## Hg4ZnTe5 (R3m)
r2SCAN+rVV10 results
Vzz(Zn): -0.74 ×10²¹ V/m²
Zn-site field-gradient asymmetry parameter: 0.00
Zn quadrupolar coupling magnitude: 2.18 MHz
highest pure quadrupole resonance frequency of zinc: 0.653 MHz

## Y2AgGa (Fm-3m)
DFT (r2SCAN) results
free-carrier plasma frequency: 3.16 eV
root mean square (RMS) electron velocity on the Fermi surface: 3.91 ×10⁵ m/s
resistivity–mean free path product (ρλ): 20.3 ×10⁻¹⁶ Ω m²

## Sc2Ge (P4/nmm)
DFT (PBEsol) results
lowest optical phonon frequency at Γ (imaginary shown as negative): 106.1 1/cm
ab-plane electron-phonon resistivity at 300 K: 55.08 micro-ohm cm
c-axis resistivity due to electron-phonon scattering at 300 K: 80.16 micro-ohm cm
electron-phonon mass enhancement parameter λ: 0.300
electron mean free path at 300 K: 3.724 nm

## Y3In4 (Immm)
DFT (r2SCAN) results
V/N: 26.5 Å3/atom

## BeWN2 (P63mc), (0001) surface plane
r2SCAN+rVV10 results
remark: may be polar
E_surf: 2.67 J m-2

## ZnIn2Te4 (P-42m)
DFT (r2SCAN) results
ordinary index of refraction no (E ⊥ c): 2.961
n (E ∥ c): 2.980

## corundum-type Mg4Ta2O9, (10-10) surface plane, outermost layer Mg2O2, subsurface O
DFT (r2SCAN) results
E − E_VBM of occupied surface states: 0.23 eV
half the trace of the surface stress tensor (tensile positive): -0.7 N/m

## Li3CuV4O12 (C2)
hybrid DFT (HSE06) results
calculated band-gap energy: 1.83 eV

## La2SiO5 (C2/c), interstitial H, in the growth that favours it most
r2SCAN with HSE06 band edges results
energy of formation for net charge +1 with the electron chemical potential at the VBM: -2.09 eV
energy of formation for net charge -1 with the electron chemical potential at the VBM: 4.82 eV

## KTlMg2F6 (P4/mmm)
r2SCAN shifted to the HSE06 gap results
energy at which direct absorption first reaches 1 per micrometre: 5.83 eV
calculated optical absorption onset relative to Eg: 0.01 eV
energy at which direct absorption first reaches 10 per micrometre: 5.85 eV
direct absorption coefficient at 589 nm: 0.00 per μm
η_max of an ideal 0.5 μm thick solar cell (direct transitions only): 0.0 %

## TiGe2O6 (C2/c)
DFT (r2SCAN) results
electronic contribution to the dielectric constant: 3.71
ionic dielectric constant ε_ion: 6.91
real part of the refractive index: 1.93
birefringence: 0.096
reflectance in the transparent region below the gap: 0.100
electronic polarizability αe: 13.1 Å³ per formula unit

## Sr2Zn3Ga5 (Ibam)
DFT (r2SCAN) results
density of states at the Fermi energy: 0.30 per eV per atom

## Ba3Nb2O2(PO4)4 (P-1), F on O's site, site 2i at 0.23 0.57 0.6
r2SCAN with HSE06 band edges results
(0/1+) CTL above the VBM: 3.47 eV
(0/1+) CTL below the CBM: 1.43 eV

## Y5Bi2Te4 (R-3m)
r2SCAN+rVV10 results
bulk modulus B: 37 GPa

## LaAlSi2 (P-3m1)
DFT (r2SCAN) results
ΔEf: -0.57 eV per atom

## Hf3N4 (Fd-3m)
DD-r2SCANH with spin-orbit coupling results
calculated band-gap energy: 2.09 eV
experiment: Hf3N4 (I-43d): band gap 1.8 eV (at an unstated temperature, by x-ray absorption and emission)

## NiPdNbTe3 (P21/m)
r2SCAN+rVV10 results
450 nm reflectance: 45 %
550 nm reflectance: 43 %
633 nm reflectance: 42 %
650 nm reflectance: 42 %

## RhGa4 (P-421c)
PET-OMat-S (machine-learned potential) results
remark: doubtful: the cell is unstable against strain in DFT
single-crystal elastic constant C11: 78.19 GPa
single-crystal elastic constant C12: 90.49 GPa
single-crystal elastic constant C13: 42.20 GPa
single-crystal elastic constant C33: 186.9 GPa
single-crystal elastic constant C44: 23.39 GPa

## GaSiTe4 (I-4), Br on the Te site, 1 of 20 replaced
optB88-vdW results
remark: doubtful: it includes the strain energy of another functional's geometry
substitutional energy: -1.13 eV

## Ca2(Cl2)(SO4)2 (C2/m)
r2SCAN shifted to the HSE06 gap results
energy at which direct absorption first reaches 1 per micrometre: 4.23 eV
calculated optical absorption onset relative to Eg: 0.34 eV
energy at which direct absorption first reaches 10 per micrometre: 8.99 eV
direct absorption coefficient at 589 nm: 0.00 per μm
η_max of an ideal 0.5 μm thick solar cell (direct transitions only): 0.0 %

## spinel ZnCr2O4
r2SCAN+U and HSE06 results
position of the strongest infrared absorption band: 488 1/cm
band strength A of the most intense IR absorption: 3195 km/mol
combined IR intensity of all vibrational modes: 4425 km/mol
highest longitudinal-optic (LO) polar mode frequency: 716 1/cm

## beta-RuP4, N on the P site, 2i site at (0.27, 0.43, 0.45), under the growth conditions most favorable for the defect
r2SCAN with HSE06 band edges results
remark: further charges may be stable
formation energy for EF in the middle of the band gap: 1.87 eV

## Cu2FeSn3S8 (R-3m), T = 600 K
DFT (r2SCAN) results
cubic-to-harmonic force ratio in percent at classical thermal displacements: 27
four-phonon scattering as a percentage of all scattering of heat-carrying phonons: 19
percentage contribution of tunneling to thermal conductivity: 16

## GeV4S8 (I-4m2), (001) surface plane, outermost layer 4 S, subsurface 2 V, from the bulk band edges
hybrid DFT (HSE06) results
conduction band minimum below the vacuum level: 4.96 eV